DFT results

| formula | symmetry | theory | calculated energy gap [eV] | experimental value |
|---|---|---|---|---|
| Cs₃Sb₂Br₉ | P3̄m1 | rev-vdW-DF2 | 1.80 | optical gap = 2.31 eV (layered vacancy-ordered perovskite, powder, UV-vis reflectance) |
| Li₄FeP₂ (lithium iron phosphide) | Immm | HSE06 hybrid DFT | 0.00 | - |
| WTiCAs | P6̄m2 | HSE06 hybrid DFT | 0.00 | - |
| AlCrO₃ (aluminum chromium oxide) | R3̄ | HSE06 hybrid DFT | 5.30 | - |